compound; space group; system; theory; remark; result; experiment
PbSnSeTe; No. 11; -; DFT-PBEsol; doubtful: differences from other cells or methods may come from unequal k-meshes, smearings or other settings; highest zone-centre vibration of the computed cell 122.3 cm⁻¹; -
Tl2Sr3Br8; No. 12; -; DFT-HSE06; -; calculated band gap 4.86 eV; -
W10CuAg; No. 71; -; DFT (LDA); doubtful: it includes the strain energy of another functional's geometry; energy of formation 0.39 eV per atom; -
Co2ScSnO6; R3; -; r2SCAN+U and HSE06; -; "largest longitudinal e 1.05 C/m²; largest longitudinal d 4.3 pC/N; largest shear d 4.8 pC/N; size of hydrostatic d 3.8 pC/N; largest longitudinal g 33.6 mV m/N; largest thickness coupling k2 3.3 %"; -
Nb5SiB2 T2 phase; -; -; G0W0@r2SCAN; -; "lifetime of electrons at 2 eV by G0W0 11.4 fs; inelastic mean free path of electrons at 2 eV by G0W0 4.7 nm; inelastic mean free path of electrons at 5 eV by G0W0 0.6 nm; lifetime of holes at 2 eV by G0W0 7.0 fs; inelastic mean free path of holes at 2 eV by G0W0 1.3 nm"; -
Cs2CrU2S6; C2/m; -; DFT-HSE06; -; calculated least direct gap 1.49 eV; -
Ti4Sn2CO; No. 164; -; DFT-r2SCAN; -; states at Fermi level with spin-orbit coupling 0.60 per eV per atom; -
Sr8ZnGa2; No. 12; -; DFT-r2SCAN; -; elastic constant (C46) 0.9 GPa; -
ZrIr6Ga5; No. 65; -; DFT-r2SCAN; -; "states at the Fermi level per eV per atom of its element (Zr 4d) 0.19; states at the Fermi level per eV per atom of its element (Ir 5d) 0.27; states at the Fermi level per eV per atom of its element (Ga 4s) 0.029; states at the Fermi level per eV per atom of its element (Ga 4p) 0.10"; -
K2ThW3O12; No. 166; -; DFT-r2SCAN; -; energy of formation -2.59 eV per atom; -
Ba2TaN3; C2/c; at 600 K; DFT-r2SCAN; -; "median free path (heat carriers) 7.1 nm; median speed (heat carriers) 2.0 km/s; median lifetime (heat carriers) 3.7 ps"; -
C2H6N3O4PS; No. 9; -; r2SCAN+rVV10; -; distance to the next valence band 0.00 eV; -
Au3AlSn; No. 12; -; DFT-r2SCAN; -; "states at the Fermi level per eV per atom of its element (Au 5d) 0.090; states at the Fermi level per eV per atom of its element (Al 3p) 0.39; states at the Fermi level per eV per atom of its element (Sn 5s) 0.092; states at the Fermi level per eV per atom of its element (Sn 5p) 0.56"; -
BaCu9Ge4; No. 140; -; DFT-r2SCAN; -; "width of the hyperbolic range of photon energy 0.00 eV; chroma C* 9; lightness L* 84; redness a* -3; yellowness b* 8; least plasma energy over polarisations 3.04 eV"; -
L12 YPt3; Pm-3m; -; DFT-r2SCAN; -; energy of formation -1.06 eV per atom; formation enthalpy = -347.6 kJ/mol, or -0.9007 eV/atom (direct synthesis calorimetry)
Ca2InSn; P4/mmm; -; DFT-r2SCAN; -; "plasma frequency 5.78 eV; rms Fermi velocity 9.03 ×10⁵ m/s; resistivity times mean free path 13.7 ×10⁻¹⁶ Ω m²; lowest plasma frequency 5.45 eV; highest plasma frequency 5.94 eV; resistivity times mean free path along best axis 13.0 ×10⁻¹⁶ Ω m²"; -
Sr2NiZn2As3; No. 194; -; DFT-r2SCAN; -; "mean Bader charge (Sr) 1.41 e; mean Bader charge (Ni) -0.26 e; mean Bader charge (Zn) 0.55 e; mean Bader charge (As) -1.22 e"; -
Ba3Zn2O5; No. 71; -; DFT-r2SCAN; doubtful; hole mass (harmonic mean over directions) 1.804 m_e; -
ScAsS; No. 129; -; DFT-r2SCAN; -; states at the Fermi level 0.076 per eV per atom; -
Sr3WN4; Pmn21; C on N's site, site 4b at 0.2 0.69 0.55; DFT-HSE06; further charges may be stable; "transition level above valence band (+3/+2) 0.66 eV; transition level below conduction band (+3/+2) 2.47 eV; transition level above valence band (+2/0) 0.76 eV; transition level below conduction band (+2/0) 2.37 eV; transition level above valence band (0/-1) 1.55 eV; transition level below conduction band (0/-1) 1.58 eV"; -
Sr2Cu2S3; No. 12; -; DFT-r2SCAN; -; "mean Bader charge (Sr) 1.52 e; mean Bader charge (Cu) 0.38 e; mean Bader charge (S) -1.27 e"; -
RbZn2AsH2; No. 63; -; DFT-r2SCAN; -; "electrons per atom (filled shells, As 4p) 4.7; band centre from the valence band top (filled shells, As 4p) -1.42 eV; electrons per atom (filled shells, H 1s) 1.5; band centre from the valence band top (filled shells, H 1s) -4.38 eV"; -
Ga2Al4N5P; No. 156; -; DFT-PBEsol; -; lowest optical phonon at the zone centre (negative if imaginary) 68.61 cm⁻¹; -
Cs2AgAuBr2Cl4; No. 139; -; r2SCAN+rVV10; -; "energy above hull 13 meV/atom; cohesive energy 2.94 eV/atom; density 4.81 g/cm³; formation energy with spin-orbit coupling -1.270 eV/atom"; -
Bi3MnO7; Pm; -; r2SCAN+U and HSE06; -; "strongest infrared line 345 cm-1; strongest infrared line's intensity 1357 km/mol; total infrared intensity 13108 km/mol; highest polar longitudinal frequency 671 cm-1"; -
Gd2(SO4)3; No. 167; -; DFT-HSE06; -; calculated least direct gap 7.63 eV; -
AlSnSbO6; No. 163; vacancy on the Sb sublattice (V_Sb), Δμ at the growth limit of lowest defect ΔHf; r2SCAN with HSE06 band edges; further charges may be stable; "formation energy with Fermi level at valence band top (charge +3) 5.56 eV; formation energy with Fermi level at valence band top (charge +2) 6.20 eV; formation energy with Fermi level at valence band top (charge +1) 7.51 eV; formation energy with Fermi level at valence band top (charge 0) 9.34 eV; formation energy with Fermi level at valence band top (charge -1) 11.30 eV; formation energy with Fermi level at valence band top (charge -2) 13.88 eV"; -
Sc3PtSn3; No. 12; -; DFT-r2SCAN; -; "electrons per atom (filled shells, Sn 5p) 3.1; band centre from the Fermi level (filled shells, Sn 5p) -2.92 eV"; -
Sn3Te4; No. 221; -; DFT-HSE06; -; volume 32.7 Å³ per atom; -
SrZrN2; No. 166; -; DFT-HSE06; -; calculated band gap 1.17 eV; -
Li2TaNbS4; No. 187; -; r2SCAN with spin–orbit coupling; -; "valence spin splitting 0.00 meV; conduction spin splitting 14 meV"; -
Cs2(OH)Br; No. 11; -; r2SCAN+rVV10; -; "energy above hull 22 meV/atom; cohesive energy 3.33 eV/atom; density 4.06 g/cm³"; -